First-principles data

| crystal | space group | case | functional | remark | result | expt. |
|---|---|---|---|---|---|---|
| orthorhombic Zr2Zn3Al3 | Pmmm, #47 | - | DFT (r2SCAN) | - | maximum ρλ over the transport axes 18.3 ×10⁻¹⁶ Ω m² | - |
| trigonal BiRu2O6 (0001) surface | P-31m, #162 | outermost layer Bi, subsurface 3 O, from the bulk band edges | DFT (r2SCAN) | - | conduction band minimum below the vacuum level 2.63 eV | - |
| Te substituting for Ge or Si at the Si0.5Ge0.5/Si(001) heterointerface | - | 1.69 x 10^14 cm^-2 | DFT (r2SCAN) | the alloy is an ordered stand-in | energy with respect to the main interfacial site when replacing Si in the silicon interior 0.03 eV; energy for Si-site substitution in the sixth atomic plane of Si with respect to the main interfacial site 0.03 eV; energy at the substitutional site in the third Si atomic layer relative to the main interface site 0.00 eV; dopant energy on the Si lattice site in the second Si atomic layer from the interface, relative to the primary interface site 0.01 eV; energy with respect to the main interfacial site when replacing Si in the first atomic layer of silicon 0.07 eV; energy on the Si site in the first atomic layer of Si0.5Ge0.5 relative to the main interface site 0.06 eV | - |
| rhombohedral RaBaSe2 | R-3m, #166 | - | DFT (r2SCAN) | without LO-TO splitting | highest phonon wavenumber at q = 0 (without LO–TO splitting) 134 cm⁻¹ | - |
| Ba3SrTi4O12 | I4mm | neutral O vacancy, site 8c at 0.25 0.25 0.48, O-rich | DFT (r2SCAN) | - | ΔEf 5.17 eV | - |
| orthorhombic Bi3GaS6 | Cmc21, #36 | antisite Ga on the Bi sublattice (Ga_{Bi}), Wyck. 8b, frac. coords. 0.19 0.4 0.07 | r2SCAN+rVV10 with HSE06 band edges | - | ε(4+/2+) − Ev 0.58 eV; Ec − ε(4+/2+) 1.56 eV; ε(2+/0) − Ev 1.43 eV; Ec − ε(2+/0) 0.72 eV; ε(0/2−) − Ev 1.80 eV; Ec − ε(0/2−) 0.34 eV | - |
| LaCu2In3 | P6/mmm | - | DFT (r2SCAN) | - | second-order elastic constant C33 142.1 GPa; second-order elastic constant C44 48.15 GPa; polycrystalline Poisson's ratio ν (Hill average) 0.274; polycrystalline longitudinal sound velocity 4.115 km/s; transverse sound velocity vt of the polycrystalline aggregate 2.297 km/s; Debye temperature from elastic constants 274.4 K | - |
| monoclinic Ni3Au2CuSn2 | Pm, #6 | - | r2SCAN+SOC | - | D(E) averaged from about 0.2 eV below to about 0.2 eV above EF 0.528 states/eV per atom | - |
| monoclinic Ag2CdSiSe2S2 | C2, #5 | - | DFT (r2SCAN) | signs depend on the cell's orientation | Pockels coefficient r43 2.28 pm/V; Pockels coefficient r32 2.22 pm/V; Pockels coefficient r52 2.08 pm/V; Pockels coefficient r63 1.83 pm/V; Pockels coefficient r12 -1.65 pm/V; Pockels coefficient r41 1.36 pm/V | - |
| monoclinic BiAuS2 | Pm, #6 | - | r2SCAN+rVV10 | - | average electron effective mass 0.31 mₑ | - |
| amorphous Mg0.1Be0.9O/4H-SiC | - | - | r2SCAN with hybrid band edges | a learned potential made the glass | valence band offset (hole barrier) 2.696 eV | - |
| trigonal Ti2Ni3CuAl2 | P3m1, #156 | - | DFT (r2SCAN) | - | g(EF) 0.37 per eV per atom | - |
| cubic Hf4NiRh | F-43m, #216 | - | DFT (r2SCAN) | - | compression modulus 152 GPa | - |
| trigonal Sc3YAl2N6 | P-3m1, #164 | - | DFT (r2SCAN) | - | minimum optical phonon frequency ω_min at the Γ point (imaginary modes negative) 97.50 cm⁻¹; average κL at 300 K 9.342 W/(m·K); phonon thermal conductivity κph in the plane normal to c at 300 K 9.756 W/(m·K); lattice thermal conductivity parallel to c (300 K) 8.513 W/(m·K); average lattice thermal conductivity of the isotopically pure crystal at 300 K 9.343 W/(m·K) | - |
| orthorhombic LaNiGa2 (0 1 0) surface | Cmmm, #65 | outermost layer Ga, subsurface La | DFT (r2SCAN) | - | E_vac − EF 4.38 eV | - |
| tetragonal CaCuZnGe2 | I-4m2, #119 | - | DFT (r2SCAN) | - | compression modulus 78 GPa | - |
| ZrAlO glass (atomic ratio Zr:Al:O = 18.2:18.2:63.6) | - | Rh substituting for Al (Rh_{Al}) | hybrid DFT (HSE06) | this method missed its lab check; a learned potential made the glass | spread (1σ) across sites of the vertical defect level above Ev for charge +1 to 0 0.17 eV; spread (1σ) across sites of the vertical defect level above Ev for charge 0 to +1 0.19 eV; spread (1σ) across sites of the vertical defect level above Ev for charge 0 to -1 0.51 eV; spread (1σ) across sites of the vertical defect level above Ev for charge -1 to 0 0.19 eV; spread (1σ) across sites of the vertical defect level above Ev for charge -1 to -2 0.44 eV; spread (1σ) across sites of the vertical defect level above Ev for charge -2 to -1 0.28 eV | - |
| monoclinic BaPd2BiAs | P21/m, #11 | - | DFT (r2SCAN) | - | Im ε_inter at ħω = 3 eV 7.6; Im ε_inter at ħω = 5 eV 7.4 | - |
| orthorhombic LaPd5Sn2 | Immm, #71 | - | DFT (r2SCAN) | - | per-atom electron population of the occupied La(5d) states 2.0; centroid of the occupied La 5d PDOS (EF = 0) -3.13 eV; per-atom electron population of the occupied La(4f) states 0.2; centroid of the occupied La 4f PDOS (EF = 0) -2.71 eV; per-atom electron population of the occupied Pd(4d) states 9.3; centroid of the occupied Pd 4d PDOS (EF = 0) -3.20 eV | - |
| monoclinic MnPaI6 | C2/m, #12 | - | r2SCAN+U+rVV10 | - | magnetic polarization J 0.22 T | - |
| amorphous Al0.8B0.2O0.6N0.6/GaN | - | - | r2SCAN with hybrid band edges | a learned potential made the glass | valence band offset (hole barrier) -0.0340 eV | - |
| orthorhombic NaCuPuTe3 | Cmcm, #63 | - | r2SCAN+rVV10 | - | mean atoms-in-molecules (AIM) basin volume for Na 10.7 Å³; mean atoms-in-molecules (AIM) basin volume for Cu 16.0 Å³; mean atoms-in-molecules (AIM) basin volume for Pu 21.4 Å³; mean atoms-in-molecules (AIM) basin volume for Te 41.9 Å³ | - |
| rhombohedral InGaZnO4 | R3m, #160 | uniaxial strain ∥ [1-100]: +1.5%, transverse dimensions constant | mBJ | - | calculated lowest direct band-gap energy E_dir 2.861 eV | unstrained InGaZnO4 (R-3m): band gap 3.27 eV (powder, optical gap) |
| Cu2ZnGeS4(110)/In4Sn3O12(001) stack | - | - | r2SCAN+rVV10 | - | work of separation 1.00 J/m²; shortest interfacial contact distance 1.97 Å; interface dipole -0.04 eV | - |